First-principles data

ordered Zn0.75Hg0.25Se (space group #215)
functional: PET-OMAD-S (machine-learned potential)
VRH shear modulus G: 24.16 GPa
Young's modulus (Voigt–Reuss–Hill average): 63.79 GPa
maximum zone-centre vibrational frequency of the computational cell: 210.2 1/cm
mixing enthalpy with respect to F-43m ZnSe and F-43m HgSe: 12.45 meV atom⁻¹
Poisson's ratio (Hill): 0.320
longitudinal acoustic velocity (polycrystalline average): 3.836 km s⁻¹

Cd3SCl4 (space group #164)
functional: PBE+D3
theoretical density: 4.47 g cm⁻³

In2AgNi (space group #225)
functional: PET-OMat-S (machine-learned potential)
softest optical mode frequency at q = 0 (negative if unstable): 78.80 1/cm

Fe5NaO8 (space group #12)
functional: r²SCAN+U
net spin moment: 0.4 μB/atom

RuUAs2 (space group #129)
functional: DFT (r2SCAN)
theoretical density: 10.52 g cm⁻³
formation energy with respect to competing phases: 58 meV atom⁻¹
E_coh per atom: 5.12 eV/atom
DOS(E_F): 0.67 per eV per atom

Cs2PoBr6 (space group #225)
functional: r²SCAN+rVV10
theoretical density: 4.82 g cm⁻³
formation energy with respect to competing phases: -129 meV atom⁻¹
E_coh per atom: 2.76 eV/atom
lab value: density 4.75 g/cm³ (face-centered cubic)

NdPS4 (space group #142)
functional: DFT (r2SCAN)
theoretical density: 3.45 g cm⁻³
formation energy with respect to competing phases: -130 meV atom⁻¹

ZrTi (space group P-6m2), 1 + 1 superlattice
functional: DFT (PBEsol)
theoretical density: 5.891 g cm⁻³
mean nearest-neighbor separation: 3.001 angstrom
lattice parameter a: 3.053 angstrom
lattice parameter c: 4.856 angstrom
average nearest-neighbor distance around Zr (CN = 12): 3.027 angstrom
average nearest-neighbor distance around Ti (CN = 12): 3.027 angstrom

rock salt sodium chloride
functional: PET-OMat-S (machine-learned potential)
average volume per atom: 23 A^3/atom
lab value: volume 22.43 Å³/atom (298 K, diffraction)

ZrCu2Te3 (space group #12)
functional: DFT (r2SCAN)
enthalpy of formation: -0.6 eV/atom

double perovskite WCdSr2O6 (space group #14)
functional: r²SCAN+rVV10
average volume per atom: 14 A^3/atom

PbP (space group #187)
functional: r²SCAN with spin-orbit coupling
signed inversion gap at the r2SCAN level (positive if normal, negative if inverted): 0.48 eV

ordered Mg0.5Zn0.5Te (space group #115), (001)-plane biaxial strain: +1%
functional: DFT (PBEsol)
electron effective mass m*: 0.13 mₑ

LiN (space group #166)
functional: DFT (r2SCAN)
theoretical density: 1.58 g cm⁻³
formation energy with respect to competing phases: 91 meV atom⁻¹
E_coh per atom: 3.48 eV/atom

AlGaSc2N4 (space group #160)
functional: DFT (PBEsol)
theoretical band-gap energy: 0.7 eV

Bi3MnSr5O (space group #129)
functional: DFT (r2SCAN)
max. atomic moment: 4.12 μB
volume magnetization μ_0M: 0.00 T
magnitude of the spin polarisation P at the Fermi energy: 0.0 %
energy of the lowest non-ferromagnetic order relative to the ferromagnetic state: -10 meV per magnetic atom

Na2Ni(SeO4)2·2H2O (space group #2)
functional: r²SCAN+U
max. atomic moment: 1.72 μB
volume magnetization μ_0M: 0.00 T
energy of the lowest non-ferromagnetic order relative to the ferromagnetic state: -1 meV per magnetic atom

tetragonal thallium indium diselenide (space group #140)
functional: DFT (PBEsol)
VRH shear modulus G: 14.83 GPa
Young's modulus (Voigt–Reuss–Hill average): 38.21 GPa
elastic constant C11: 46.30 GPa
elastic constant C12: 17.93 GPa
elastic constant C13: 17.51 GPa
lab value: C11 42.11 GPa (single crystal, ultrasonic pulse-echo overlap), C12 12.59 GPa (single crystal, ultrasonic pulse-echo overlap), C13 8.93 GPa (single crystal, ultrasonic pulse-echo overlap)

cristobalite-like boron phosphate
functional: PET-OMat-S (machine-learned potential)
isotropic average of the lattice thermal conductivity tensor at room temperature: 47.59 W/(m·K)
in-plane (⊥ c) lattice thermal conductivity at room temperature: 50.17 W/(m·K)
c-axis phonon thermal conductivity κ_ph at room temperature: 42.44 W/(m·K)
mean phonon thermal conductivity κ_ph at room temperature, excluding phonon-isotope scattering: 47.81 W/(m·K)

silver sulfide iodide (Ag3SI) (space group #26)
functional: hybrid DFT (HSE06)
theoretical direct band gap: 1.70 eV
lab value: Ag3SI (α, Im-3m): optical gap 1.47 eV (298 K, quenched, photoacoustic spectroscopy)

Ca3BiO (space group Pm-3m)
functional: DFT (r2SCAN)
enthalpy of formation: -1.7 eV/atom

Ru3YB2 (space group #191)
functional: r²SCAN+rVV10
DOS within ~0.4 eV of E_F: 0.641 states/eV per atom

Ba2AsI (space group #166)
functional: DD-r²SCANH with spin-orbit coupling
excess of the smallest direct bandgap over the fundamental bandgap at the DD-r2SCANH level: 0.00 eV

ordered Sc0.75Al0.25N (space group #44)
functional: PET-OMAD-S (machine-learned potential)
B_0: 169 GPa

ZrVO3(PO4) (space group P-3)
functional: PBEsol, of the electrons alone, at long wavelengths
optical refractive index: 1.837
optical anisotropy Δn: 0.005

Cd4AgP3 (space group #119), temperature: 300
functional: PET-OMAD, anharmonic (SCPH), static frequency at 300 K (on a structure that the potential relaxed and DFT didn't)
lowest static optical phonon frequency at Γ (SCPH, ML potential, 300 K): 14 1/cm

GaSiTe (space group #166)
functional: r²SCAN+rVV10
average volume per atom: 27 A^3/atom

TcZr3Hf3Sb2 (space group #189), pair: Hf Zr
functional: PET-MAD, in a cluster expansion on structures that the potential relaxed and DFT didn't
remark: or higher
onset temperature of the fully disordered phase (ML-potential cluster expansion): 4000 K

calcium fluoroberyllate (CaBeF4) (space group #88)
functional: DFT (PBE)
theoretical density: 3.06 g cm⁻³
formation energy with respect to competing phases: 3 meV atom⁻¹
E_coh per atom: 5.30 eV/atom

Sn2Rb2Po7 (space group #127)
functional: r²SCAN+rVV10
theoretical band-gap energy: 0.3 eV

Cu2NaS2 (space group #164)
functional: DFT (r2SCAN)
smallest unscreened plasma frequency for any polarisation direction: 1.45 eV
plasma frequency maximized over polarization directions: 3.27 eV
rms Fermi velocity: 2.84 10⁵ m/s
bulk resistivity times mean free path, ρ_0λ: 18.5 10⁻¹⁶ Ω m²
resistivity times electron mean free path along the axis where the product is smallest: 13.7 10⁻¹⁶ Ω m²
product of bulk resistivity and mean free path along the least favourable axis: 65.4 10⁻¹⁶ Ω m²

Na2Sr2Hg (space group I4/mmm), wavelength: 633, thickness: 10
functional: PBEsol, from the optical spectrum
Drude plasma frequency: 3.45 eV